Calculated properties

## Cd2SnO4 (cadmium orthostannate) (#55)
r2SCAN+SOC results
remark: The undoped crystal's own electrons and holes change the coefficient by 10 μV/K or more up to 10¹⁸ per cm³ at 900 K, and the second set's often at heavier doping and lower temperature too. Those values hang on the gap, and on giving electrons and holes the same relaxation time. r2SCAN usually makes a gap too narrow. HSE06 gives these bands a gap of 2.05 eV
undoped conductivity over relaxation time (900 K): 0.017 ×10¹⁸ per Ω m s

## Na2LaBiTe4 (P2/m)
r2SCAN+rVV10 results
nearest neighbours (Bi–Te): 3.16 Å
nearest neighbours (La–Te): 3.21 Å
nearest neighbours (Na–Te): 3.21 Å

## RuO2(100) [P42/mnm] on top of KTbS2(10-14) [R-3m]
r2SCAN+rVV10 results
remark: this method failed a lab check: work of separation
work of separation: 1.09 J/m²

## SnCuAs2 (#122)
DFT-r2SCAN results
wavelength (dip in reflectance): 590 nm
reflectance (dip in reflectance): 29 %

## AlInAu6 (#123)
SG4 results
energy of formation: -0.17 eV/atom

## Pnma YF3(010) on C2/m BaBiO3(010)
r2SCAN+rVV10 results
work of separation: 1.06 J/m²
shortest distance across: 2.20 Å
interface dipole: 1.14 eV

## FeTi4Si (#124)
DFT-r2SCAN results
net moment: 0.00 μB/atom

## triclinic copper(II) tungstate, gap: G0W0, wavelength: 193, period: 100, width: 30, height: 150
Meep, on r2SCAN+U with the gap of VASP's G0W0@r2SCAN results
wire-grid extinction ratio at 193 nm: 23.7 dB
wire-grid transmittance at 193 nm: 28 %

## TaS2 (tantalum(IV) sulfide) (#42), initial structure Fmm2
HSE06+D3(BJ) results
volume: 18.4 Å³/atom
experiment: TaS2 (P63/mmc): volume 19.18 Å³/atom (diffraction)

## HfO2 (Pca21), La on Hf's site next to Sc on Hf's site
PBE0 results
remark: the host may rearrange around La_Hf–Sc_Hf(+2); the host may rearrange around La_Hf–Sc_Hf(+1)
transition level above valence band (+2/+1): 0.79 eV

## Cu2Sb (P4/nmm)
DFT-r2SCAN results
electrons per atom (filled shells, Cu 3d): 9.8
band centre from the Fermi level (filled shells, Cu 3d): -3.38 eV
electrons per atom (filled shells, Sb 5s): 1.8
band centre from the Fermi level (filled shells, Sb 5s): -9.69 eV
electrons per atom (filled shells, Sb 5p): 3.8
band centre from the Fermi level (filled shells, Sb 5p): -3.83 eV

## Sc5CO5 (C2/m)
AM05 results
remark: doubtful: it includes the strain energy of another functional's geometry
energy of formation: -2.93 eV/atom

## Al10Fe2U (#63), (010) slab
DFT-r2SCAN results
work function: 4.46 eV

## V2SiC (P63/mmc)
DFT-r2SCAN results
energy of formation: -0.59 eV/atom

## Ca2PdGa3 (P63/mmc)
DFT-r2SCAN results
colour CIELAB (L*): 80
colour CIELAB (a*): 3
colour CIELAB (b*): 3
colour CIELAB (C*): 4

## HgCdSe2 (#8)
DFT-HSE06 results
volume: 29.3 Å³/atom

## θ-aluminum oxide, Mg(Al), Wyckoff position 4i (0.34, 0, 0.18)
DD-RSH-CAM results
remark: further charges may be stable
transition level above valence band (0/-1): 2.32 eV
transition level below conduction band (0/-1): 6.37 eV
experiment: Al2O3 (phase not stated): defect level above the valence band 0.7 eV (for Mg, acceptor, Al site, hole emission energy, thermal annealing kinetics); Al2O3 (sapphire, R-3c): defect level above the valence band 0.7 eV (single crystal, for Mg, 220 to 300 K, acceptor, thermal energy to free trapped hole, compensated crystals after UV excitation, thermal recombination kinetics)

## double perovskite TiCoLa2O6, calculated at 300 K
r2SCAN+U results
cubic forces at classical thermal displacements percent of harmonic: 14
four phonon percent of heat carrying phonons scattering: 5
tunnelling percent of conductivity: 12

## CaGeS2 (#26), calculated at 600 K
DFT-r2SCAN results
median speed (heat carriers along the best direction): 2.2 km/s
median lifetime (heat carriers along the best direction): 1.6 ps

## GeSi7 (#215), Ga(Ge), at the defect's most favorable μ limit
r2SCAN with HSE06 band edges results
formation energy with Fermi level at valence band top (charge 0): 0.95 eV
formation energy with Fermi level at valence band top (charge -1): 0.99 eV

## AlZnAsSe (#160)
AFQMC results
cohesive energy: 3.378 eV/atom

## AlGeI (#63)
r2SCAN+rVV10 results
hole mass (along a): 0.13 m_e
hole mass (along b): 2.1 m_e
hole mass (along c): 2.2 m_e

## Nb2AlC(0001) [P63/mmc] on top of TaIr3(111) [Pm-3m]
r2SCAN+rVV10 results
work of separation: 5.70 J/m²
shortest distance across: 2.52 Å
contact potential: -0.67 eV

## Pd4H3 (#166)
rev-vdW-DF2 results
energy of formation: -0.06 eV/atom

## AuNb4B2S (#187)
DFT-r2SCAN results
electrons per atom (filled shells, Nb 4d): 4.1
band centre from the Fermi level (filled shells, Nb 4d): -3.07 eV
electrons per atom (filled shells, Au 5d): 9.5
band centre from the Fermi level (filled shells, Au 5d): -4.74 eV
electrons per atom (filled shells, B 2p): 2.4
band centre from the Fermi level (filled shells, B 2p): -3.12 eV

## Sn(110) [I41/amd] on top of FeB(110) [Pnma], fit 2
r2SCAN+rVV10 results
work of separation: 1.95 J/m²
shortest distance across: 2.39 Å
contact potential: -0.290 eV

## ZnLaAsO (#166)
DFT-r2SCAN results
remark: without LO-TO splitting
top optical phonon: 408 cm-1

## GaZnBaGe2 (#119)
DFT-r2SCAN results
electrons per atom (filled shells, Ba 5p): 6.0
band centre from the Fermi level (filled shells, Ba 5p): -14.22 eV
electrons per atom (filled shells, Zn 3d): 10
band centre from the Fermi level (filled shells, Zn 3d): -7.82 eV
electrons per atom (filled shells, Ga 4s): 1.3
band centre from the Fermi level (filled shells, Ga 4s): -6.39 eV

## full-Heusler VRu2Si
DFT-r2SCAN results
spin polarisation of the current, negative for the minority spin: 0.00 %
lowest plasma frequency of any direction: 2.18 eV
highest plasma frequency of any direction: 2.18 eV
resistivity times mean free path: 23.4 10⁻¹⁶ Ω m²
resistivity times mean free path, along the best axis: 23.4 10⁻¹⁶ Ω m²
resistivity times mean free path, along the worst axis: 23.4 10⁻¹⁶ Ω m²

## InCs2Sb (#38)
r2SCAN+rVV10 results
electron density of states mass: 1.6 m_e
effective density of conduction states at 300 K: 5.1e+19 per cm³
distance to the next conduction band: 1.04 eV
hole mass: 1.5 m_e
hole density of states mass: 2.2 m_e
effective density of valence states at 300 K: 8.3e+19 per cm³

## Al2AgLiSe4 (#82)
DFT-r2SCAN results
mean electron mass: 0.22 m_e

## Ti3AlC2 on GaN(000-1)
r2SCAN with HSE06 band edges results
remark: this method failed its lab check
electron barrier: 0.62 eV
hole barrier: 2.53 eV